AgScSe2 (P3m1) | r2SCAN meta-GGA | shear modulus: 17 GPa | Young's modulus: 47 GPa
Y2Si2O7 (Pcca) | GGA-PBEsol | shear modulus: 51 GPa | Young's modulus: 134 GPa; vs lab value: Y2Si2O7 (C2/m): shear modulus 65 GPa, Young's modulus 170 GPa
SrCuMg(PO4)2 (P-1) | r2SCAN meta-GGA | shear modulus: 52.4 GPa | Young's modulus: 133 GPa | Poisson ratio: 0.27 | density: 4.03 g/cm³ | hydrostatic bulk modulus: 92.8 GPa | universal anisotropy index: 0.36